According to r2SCAN+rVV10 with HSE06 band edges, substitutional nitrogen on the tellurium site (N$_{Te}$) in Al$_2$SiTe (I$\bar{4}$2d, No. 122) (at the chemical potential limit most favorable to the defect) has a formation energy (E$_F$ = E$_g$/2) of 3.14 eV. According to DFT-r2SCAN, Hf$_2$TiIn (P4/mmm, No. 123) has a DOS at E$_F$ with SOC of 0.37 per eV per atom. At the PBEsol+SOC level, WGaF6 (F-43m) shows an enthalpy of formation of -2.24 eV/atom. At the r2SCAN+rVV10 level, LuBr$_2$Cl (C2/m, No. 12) shows an electron affinity E$_{EA}$ of the free-standing monolayer of 2.98 eV, a monolayer thickness excluding van der Waals radii of 3.17 Å, an interlayer spacing in the crystal of 6.29 Å and a shortest interatomic distance between layers of 3.85 Å. At the r2SCAN with hybrid band edges level, the amorphous Hf$_{0.7}$Ga$_{0.3}$O$_{1.85}$/Si$_3$Ge insulator-semiconductor interface (remark: a learned potential made the glass; this method failed its lab check) shows a barrier height for electrons going from the semiconductor to the insulator of 1.527 eV and a barrier height for holes going from the semiconductor to the insulator of 3.525 eV. At the DFT-r2SCAN level, Fe$_2$NiPt$_4$Cu (P4mm, No. 99) shows a bulk modulus B$_0$ of 220 GPa. At the DFT-r2SCAN level, ZnGa$_2$SiAs$_4$ (I$\bar{4}$2m, No. 121) (600 K) shows a 50% thermal conductivity accumulation frequency of 51 cm^-1 and a 90% thermal conductivity accumulation frequency of 110 cm^-1. At the DFT-HSE06 level, a neutral vacancy on the gallium sublattice (V$_{Ga}$) (site 4 of 7) in ordered Ga$_{0.875}$Al$_{0.125}$P (R3m, No. 160) (48 atoms/cell) shows a computed maximum bandgap in the neighbourhood of the Fermi energy of 1.273 eV and a computed HOMO-LUMO gap of 0.000 eV. According to DFT-r2SCAN, ScZrMnNi$_3$ (R3m, No. 160) has a shear modulus μ of 76.9 GPa, a Young's modulus of 195 GPa, a negative ratio of transverse to axial strain of 0.27, a density ρ of 7.13 g/cm3, a bulk modulus of elasticity of 142 GPa and a universal anisotropy index (5G_V/G$_R$ + K$_V$/K$_R$ − 6) of 0.30. At the r2SCAN+rVV10 level, YCBr (C2/m) shows a mean net atomic charge of Y from Bader analysis of 1.91 e, a mean net atomic charge of C from Bader analysis of -1.17 e and a mean net atomic charge of Br from Bader analysis of -0.74 e. According to DFT-r2SCAN, the (0001) surface of Y2Ni12Si7 (P-6) (no spin) has a surface energy γ of 2.06 J/m^2. According to r2SCAN+rVV10, Rb$_2$S$_5$ (rubidium pentasulfide) (P2$_1$2$_1$2$_1$, No. 19) has an energy offset between the first and second valence bands of 0.00 eV. At the r2SCAN+rVV10 level, C$_7$H$_7$N$_3$O (P2$_1$/c, No. 14) shows a number of electrons in occupied 2p states per C atom of 2.8, a centre of gravity of the occupied C 2p states with respect to the top of the valence band of -4.79 eV, a number of electrons in occupied 1s states per H atom of 0.6, a centre of gravity of the occupied H 1s states with respect to the top of the valence band of -5.55 eV, a number of electrons in occupied 2p states per O atom of 4.7 and a centre of gravity of the occupied O 2p states with respect to the top of the valence band of -3.47 eV. According to HSEsol, hcp elemental silver ((11$\bar{2}$0) plane strained biaxially by +2%) has a cell volume per atom of 17.2 Å^3/atom. In experiments on unstrained Ag (P63/mmc), the volume is 17.81 Å³/atom (diffraction). At the DD-RSH-CAM level, substitutional iodine on the selenium site (I$_{Se}$) in OsSbSe (P2$_1$/c, No. 14) shows a charge-state transition level (0/+1) referenced to the VBM of 1.04 eV, a charge-state transition level (0/+1) under the CBM of 0.59 eV, a charge-state transition level (−1/0) referenced to the VBM of 1.09 eV and a charge-state transition level (−1/0) under the CBM of 0.53 eV. According to r2SCAN + SOC, electrons in ScAlO3 (P21/m) has a thermopower at 600 K for a doping level of 1e+18 cm⁻³ of -749 uV/K, a thermopower at 600 K for a doping level of 1e+19 cm⁻³ of -550 uV/K, a thermopower at 600 K for a doping level of 1e+20 cm⁻³ of -353 uV/K and a thermopower at 600 K for a doping level of 1e+21 cm⁻³ of -166 uV/K. At the DFT-r2SCAN level, La$_8$CuZn$_2$ (C2/m, No. 12) shows an interband imaginary permittivity ε″ at 3 eV of 8.4 and an interband imaginary permittivity ε″ at 5 eV of 4.7. According to r2SCAN shifted to the HSE06 gap, Na$_3$Rh$_3$TiS$_8$ (R$\bar{3}$m, No. 166) has a computed onset energy in excess of the band gap E$_g$ of 0.23 eV, a direct absorption onset at α = 10 μm⁻¹ of 2.08 eV, a linear absorption coefficient (direct transitions, 589 nm) of 13 per μm and a photovoltaic efficiency limit of a 0.5 μm film from direct optical transitions of 20.6 %. At the DFT-r2SCAN level, Heusler Cu2ZrAl (Fm-3m) shows an rms Fermi velocity √⟨v_F²⟩ of 0.75 ×10⁶ m/s, a logarithmic moment ω$_{ln}$ of the Eliashberg function of 13 meV, an Allen–Dynes root-mean-square phonon frequency ω$_2$ of 17 meV, a λ⟨ω²⟩ of 110 meV², a phonon energy ħω where cumulative λ(ω) reaches λ/2 of 11 meV and a ħω_max of 36 meV. At the r2SCAN+rVV10 level, Ba4RhCu2Zn (P-6m2) shows a net magnetic moment μ of 0.00 μB/atom. According to DFT (LDA), VTaCSe2 (P3m1) (-0.75% biaxial strain in the (11-20) plane) has a DOS within ~0.2 eV of E$_F$ of 0.198 states/eV per atom, an elastic strain energy of 1.097 meV per atom and a mean in-plane stress σ$_∥$ (positive = tensile) of -1.491 GPa. According to r2SCAN+rVV10 with HSE06 band edges, the monoclinic gadolinium tantalate (11$\bar{1}$)/orthorhombic rubidium pentasulfide (001) interface (remark: 4f levels left out) has a barrier height for holes going from the film to the substrate of -2.19 eV and a barrier height for electrons going from the substrate to the film of 0.66 eV. At the DFT-r2SCAN level, YZr$_3$Ir$_2$ (Pmc2$_1$, No. 26) shows a colour parameter L* of 74, a CIELAB red-green coordinate a* of 1, a b* of 4 and a C* of 4. At the HLE17 level, MgHgZnS$_3$ (P3m1, No. 156) shows an electron effective mass m* of 0.22 m0.